DFT results

γ-calcium orthosilicate (Pnma, No. 62), Si self-interstitial (Si(i)), in the growth regime where the defect forms most readily by r2SCAN with HSE06 band edges (remark: further charges may be stable) -> defect formation energy of the +4 charge state for E_F at the valence band edge -8.65 eV, defect formation energy of the +3 charge state for E_F at the valence band edge -5.50 eV, defect formation energy of the +2 charge state for E_F at the valence band edge -3.00 eV, defect formation energy of the +1 charge state for E_F at the valence band edge 0.46 eV, defect formation energy of the 0 charge state for E_F at the valence band edge 5.16 eV
Ti2WSiC4 (P3m1, No. 156), Mo incorporated on the W sublattice (Mo(W)), 1/4 substitution by PBEsol -> N(E) within ~0.4 eV of E_F 0.347 states/eV per atom
HfNb3C4 (Cmmm) by r²SCAN -> Drude plasma frequency 5.89 eV, √⟨v_F²⟩ 6.86 ×10⁵ m/s, resistivity–mean free path product (ρλ) 10.1 ×10⁻¹⁶ Ω m², ω_p,min 5.82 eV, maximum Drude plasma frequency 5.95 eV, resistivity × MFP along the best axis 9.75 ×10⁻¹⁶ Ω m²
α-BaZr(PO4)2 (C2/m), (100) surface, ending in O over O and P by r²SCAN -> surface energy σ 0.99 J/m2
AgLaO2 (R-3m, No. 166), electron transport by r2SCAN+SOC -> S (900 K, doping 1e+18 cm⁻³) -710 uV/K, S (900 K, doping 1e+19 cm⁻³) -512 uV/K, S (900 K, doping 1e+20 cm⁻³) -322 uV/K, S (900 K, doping 1e+21 cm⁻³) -159 uV/K
Ir5RhW2 (Amm2, No. 38) by r²SCAN -> unscreened free-carrier plasma energy ħω_p 4.67 eV, minimum principal-axis bare plasma energy ħω_p,min 4.48 eV, solar-weighted absorptance of an optically thick sample 40 %, daylight transmission at 10 nm thickness 10 %, spectral width of the hyperbolic regime 0.00 eV, average interband ε₂ between 800 and 2500 nm 38
CuF2 (I4/mmm) by TM (remark: not the ground state) -> N(E) within ~0.4 eV of E_F 1.169 states/eV per atom, largest local magnetic moment (spin contribution) 0.697 μ_B [experiment: CuF2 (monoclinic distorted rutile, P21/c): ordered moment 0.75 μB (for Cu, neutron powder diffraction)]
Al6RhBa (P4/mmm, No. 123) by r²SCAN -> interband ε_2 at 3 eV 14, interband ε_2 at 5 eV 6.4